{"formula": "RhZn₃Cs₂F₁₂", "sg": "#166", "xc": "HSE06", "theoretical least direct gap [eV]": 1.24}
{"formula": "Fe₂CuO₂F₄", "sg": "#136", "xc": "HSE06", "theoretical least direct gap [eV]": 3.70}
{"formula": "Cr3S4-type FeTi2S4", "sg": "C2/m", "xc": "HSE06", "theoretical least direct gap [eV]": 0.79}
{"formula": "MnTiTe3", "sg": "R-3", "xc": "HSE06", "theoretical least direct gap [eV]": 0.37}
{"formula": "BaC₂O₄", "sg": "#2", "xc": "HSE06", "theoretical least direct gap [eV]": 5.05, "theoretical band gap with spin-orbit coupling [eV]": 4.93}
{"formula": "CuBiP₂Se₆", "sg": "#163", "xc": "HSE06", "theoretical least direct gap [eV]": 1.75, "theoretical band gap with spin-orbit coupling [eV]": 1.37, "theoretical least direct gap with spin-orbit coupling [eV]": 1.39, "observed": "band gap 1.2 eV (powder, 295 K, diffuse reflectance)"}
{"formula": "C24H20AlCl4P", "sg": "I-4", "xc": "HSE06", "theoretical least direct gap [eV]": 4.99, "theoretical band gap with spin-orbit coupling [eV]": 4.89}
{"formula": "GeNb₃P₆O₂₄", "sg": "#146", "xc": "r2SCAN", "theoretical least direct gap [eV]": 0.12}
{"formula": "La2SbN", "sg": "P4/nmm", "xc": "HSE06", "theoretical least direct gap [eV]": 0.13}
{"formula": "NiRhF6", "sg": "R-3", "xc": "HSE06", "theoretical least direct gap [eV]": 2.21}
{"formula": "1T-ZrS₂", "xc": "HSE06", "theoretical least direct gap [eV]": 2.39, "theoretical band gap with spin-orbit coupling [eV]": 1.66, "observed": "band gap 1.68 eV (1T)"}
{"formula": "Mn₂BaSi₂O₇", "sg": "#15", "xc": "r²SCAN+U", "theoretical least direct gap [eV]": 3.22}